First-principles data

TiAl3-type VPt₃, -1.5% biaxial strain in the (100) plane by r2SCAN → total magnetic moment per atom 0.25 μB per atom; vs experimental value: unstrained VPt3 (I4/mmm): saturation moment per atom 0.025 μB (4.2 K, high-field magnetization to 150 kOe)
Ba₃CaRhO₆ (R3̄c) by HSE06 → calculated bandgap 1.52 eV
SrSiF₆ (R3̄) by PBE0 → calculated bandgap 10.28 eV
Ba₂Pt₂Al (R3̄m) by HISS → calculated bandgap 0.00 eV
BeZn₂O₃ (Imm2) by PBE0 → calculated bandgap 4.26 eV
CoCr₂Ti₃(PO₄)₆ (P1) by r²SCAN+U → electron effective mass at 20° from [11̄1] 14 m0, electron effective mass at 26° from [011] 42 m0
Hf₃Ti₂Al (Cmmm) by r2SCAN → volumetric mass density 9.27 g/cc
Y₂AlSn (P2₁/m) by r2SCAN → zz component of the Al electric-field-gradient tensor in its principal axis system -1.83 ×10²¹ V/m², Al-site field-gradient asymmetry parameter 0.63, unsigned quadrupole coupling constant (QCC) of Al 6.49 MHz, highest-frequency Al NQR line 1.83 MHz, zz component of the Sn electric-field-gradient tensor in its principal axis system -4.50 ×10²¹ V/m², Sn-site field-gradient asymmetry parameter 0.45
Nb₅Ga (Cmmm) by r2SCAN → imaginary part of the interband dielectric function at 3 eV 18, imaginary part of the interband dielectric function at 5 eV 14
D022 VNi3 (I4/mmm), at 600 K by r2SCAN (remark: metallic, and in good metals electrons carry most of the heat; by r2SCAN, their part is 54 W/(m K) at 300 K; the lattice part leaves out scattering by electrons, so may be too high) → κL,a 12 W/m·K, LTC along the b-axis 12 W/m·K, κL along c 9.8 W/m·K
ZnCl₂ (I4̄2d) by r²SCAN and r²SCAN+rVV10 (remark: signs depend on the cell's orientation) → ionic contribution to the electro-optic coefficient r63 -2.35 pm/V, ionic contribution to the electro-optic coefficient r41 -1.50 pm/V
K₂ThSnS₄ (P2/m) by PBEsol → static εr 22.0
BaCdPF (P4/nmm), electrons by HSE06 with spin–orbit coupling → 300 K Seebeck coefficient when doped to 1e+18 carriers per cubic centimeter -368 uV/K, 300 K Seebeck coefficient when doped to 1e+19 carriers per cubic centimeter -182 uV/K, 300 K Seebeck coefficient when doped to 1e+20 carriers per cubic centimeter -58 uV/K
Y6CS2 (C2/m) by r²SCAN+rVV10 → elastic stiffness constant C44 30.5 GPa, elastic stiffness constant C55 43.1 GPa, elastic stiffness constant C66 36.3 GPa, elastic stiffness constant C15 -8.0 GPa, elastic stiffness constant C25 4.9 GPa, elastic stiffness constant C35 9.5 GPa
TiNiRhSn (I4̄m2) by r2SCAN → titanium 3d density of states at the Fermi energy per eV per titanium atom 0.27, nickel 3d density of states at the Fermi energy per eV per nickel atom 0.24, rhodium 4d density of states at the Fermi energy per eV per rhodium atom 0.12, tin 5s density of states at the Fermi energy per eV per tin atom 0.003, tin 5p density of states at the Fermi energy per eV per tin atom 0.068
ScIn5Se3S6 (P63cm) by r²SCAN+rVV10 → average volume per atom 23.4 Å^3/atom
CuF₃ (C2/m), -0.8% biaxial strain in the (001) plane by r²SCAN+D3(BJ) → total magnetic moment per atom 0.50 μB per atom
CrTaF₆(112) (I4/mmm), terminated by a half layer of F over F by r2SCAN → surface energy 0.28 J m⁻²
Ba₃Y₂O₆(001) (I4/mmm), terminated by O over Ba by r2SCAN → out-of-plane displacement of outer oxygen atoms (positive away from the slab centre) 0.01 angstrom
CuAg₄ (C2/m) by r2SCAN → average volume per atom 16.1 Å^3/atom
cubic GaN(110)/BaO₂(001) junction, fit 2 by r²SCAN+rVV10 with HSE06 band edges → valence band lineup (GaN measured from BaO₂) -0.0501 eV, conduction band lineup (GaN measured from BaO₂) -0.903 eV
La3Ti4O12 (Pnma) by r²SCAN+U shifted to the HSE06 gap → calculated E_onset − Eg 0.08 eV, energy at which direct absorption first reaches 10 per micrometre 0.58 eV, 589 nm absorption coefficient due to k-conserving transitions 0.79 per μm, photovoltaic efficiency limit of a 0.5 μm film from direct optical transitions 8.6 %
C₁₆H₂₃NO₈ (P1) by r²SCAN+rVV10 → elastic stiffness constant C45 3.8 GPa, elastic stiffness constant C46 -2.0 GPa, elastic stiffness constant C56 -1.6 GPa
Ti₂VMo₂ (I4/mmm) by r2SCAN → formation energy per atom -0.04 eV per atom
HfTaN (P3m1) by r2SCAN → B0 245 GPa
Sn₇C (Amm2) by PET-OMat-S (machine-learned potential) → average volume per atom 30.6 Å^3/atom
TaZnGaAl (I4̄m2) by rMS-RPBEl → density of states within about 0.2 eV of the Fermi energy 0.342 states/eV per atom, average electron speed at the Fermi level 5.531 10⁵ m/s
K₈At₅Br₃ (R3̄m), bromine on the astatine site, site 3b at 0 0 0.5, in the growth that favours it most by r²SCAN+rVV10 with HSE06 band edges → ΔEf(q = 0) with the Fermi energy at the VBM -0.09 eV
Bi2O2(SeO4) (Ccce), Sn on Bi's site, in equilibrium with the phases into which the crystal would decompose by r²SCAN with HSE06 band edges (remark: further charges may be stable) → ΔEf(q = 0) with the Fermi energy at the VBM 2.90 eV, ΔEf(q = -1) with the Fermi energy at the VBM 5.10 eV
HfSnPtSe₆ (R3), 2D slab, 2 layers by HISS → me* 1.32 m0
K₂BiScTe₄ (P2/m) by r²SCAN+rVV10 → formation energy per atom -1.10 eV per atom
Li₄Al₃Ge₃O₁₂Cl sodalite by r2SCAN → B0 55 GPa